## zinc blende boron monoarsenide
DFT-PBE results
Hill shear modulus: 125.5 GPa
aggregate Young's modulus Y (VRH): 286.2 GPa
elastic stiffness constant C11: 267.6 GPa
elastic stiffness constant C12: 65.02 GPa
elastic stiffness constant C44: 144.8 GPa
experimental value: shear modulus 128 GPa (cubic), Young's modulus 388 GPa (cubic, single crystal), C11 285 GPa (cubic, single crystal, 298 K), C12 76 GPa (single crystal, 295 K, picosecond interferometry), C44 149 GPa (cubic, single crystal, 298 K)

## L21 TiAu2In
PET-OMAD-S (machine-learned potential) results
Hill shear modulus: 22.95 GPa
aggregate Young's modulus Y (VRH): 65.11 GPa
elastic stiffness constant C11: 139.7 GPa
elastic stiffness constant C12: 130.1 GPa
elastic stiffness constant C44: 55.68 GPa
VRH Poisson's ratio: 0.419

## Pb2CdSTe2 (space group P-3m1)
PET-OMAD-S (machine-learned potential) results
Hill shear modulus: 20.15 GPa
aggregate Young's modulus Y (VRH): 53.07 GPa
elastic stiffness constant C11: 74.55 GPa
elastic stiffness constant C12: 34.80 GPa
elastic stiffness constant C13: 38.04 GPa
elastic stiffness constant C33: 64.03 GPa

## Cd4Zn2S3Se3 (space group P3m1)
Stillinger-Weber (force field) results
Hill shear modulus: 35.54 GPa
aggregate Young's modulus Y (VRH): 89.86 GPa
elastic stiffness constant C11: 116.6 GPa
elastic stiffness constant C12: 42.12 GPa
elastic stiffness constant C13: 35.23 GPa
elastic stiffness constant C33: 113.7 GPa

## NiCuAl2 (space group R3m)
EAM (force field) results
remark: doubtful: it relaxed to a cell whose proportions differ from the given one's by over 8%
Hill shear modulus: 29.87 GPa
aggregate Young's modulus Y (VRH): 79.80 GPa
elastic stiffness constant C11: 120.4 GPa
elastic stiffness constant C12: 57.90 GPa
elastic stiffness constant C13: 56.15 GPa
elastic stiffness constant C33: 150.1 GPa

## Be3ZnSe4 (space group P-43m)
DFT-PBEsol results
Hill shear modulus: 44.64 GPa
aggregate Young's modulus Y (VRH): 112.0 GPa
highest Gamma-point phonon wavenumber of the calculated cell: 556.0 cm⁻¹
ΔE_mix vs. F-43m ZnSe and F-43m BeSe: 23.14 meV/atom
VRH Poisson's ratio: 0.255
longitudinal sound velocity v_l (polycrystalline): 5.397 km s⁻¹

## wurtzite AlAs (space group P63mc), on the lattice of GaAs
DFT (LDA) results
Hill shear modulus: 41.61 GPa
aggregate Young's modulus Y (VRH): 105.6 GPa
elastic stiffness constant C11: 137.7 GPa
elastic stiffness constant C12: 52.06 GPa
elastic stiffness constant C13: 37.18 GPa
experimental value: unstrained AlAs (F-43m): shear modulus 42.4 GPa, Young's modulus 116 GPa

## ordered Zr0.5Hf0.5C (space group P4/mmm), in the ZrTaC2 lattice
PET-OMat-S (machine-learned potential) results
Hill shear modulus: 189.2 GPa
aggregate Young's modulus Y (VRH): 464.7 GPa
elastic stiffness constant C11: 522.2 GPa
elastic stiffness constant C12: 200.0 GPa
elastic stiffness constant C13: 125.9 GPa
elastic stiffness constant C33: 619.2 GPa

## Al2NP (space group P3m1)
PET-OMAD-S (machine-learned potential) results
Hill shear modulus: 45.13 GPa
aggregate Young's modulus Y (VRH): 119.3 GPa
elastic stiffness constant C11: 166.3 GPa
elastic stiffness constant C12: 76.54 GPa
elastic stiffness constant C13: 66.80 GPa
elastic stiffness constant C33: 264.3 GPa

## Cd2HgS3 (space group P3m1)
DFT-PBE results
Hill shear modulus: 16.99 GPa
aggregate Young's modulus Y (VRH): 46.07 GPa
elastic stiffness constant C11: 81.72 GPa
elastic stiffness constant C12: 41.79 GPa
elastic stiffness constant C13: 36.22 GPa

## α-germanium(II) telluride
PET-OMAD-S (machine-learned potential) results
Hill shear modulus: 27.53 GPa
aggregate Young's modulus Y (VRH): 67.19 GPa
elastic stiffness constant C11: 88.26 GPa
elastic stiffness constant C12: 20.10 GPa
elastic stiffness constant C13: 27.52 GPa
elastic stiffness constant C33: 46.54 GPa
experimental value: shear modulus 23.4 GPa (ultrasonic pulse-echo time of flight), Young's modulus 50.9 GPa (resonant ultrasound spectroscopy at room temperature)

## pyrite FeS2 (space group Pa-3)
DFT-PBEsol results
Hill shear modulus: 151.8 GPa
aggregate Young's modulus Y (VRH): 356.7 GPa
elastic stiffness constant C11: 455.6 GPa
elastic stiffness constant C12: 46.28 GPa
elastic stiffness constant C44: 124.1 GPa
experimental value: shear modulus 125.7 GPa (pyrite, single crystal, 298 K), Young's modulus 286.8 GPa (pyrite, 298 K, average value), C11 366 GPa (pyrite), C12 31 GPa (single crystal, ultrasonic), C44 105.4 GPa (pyrite, single crystal, approximate, bending and torsion)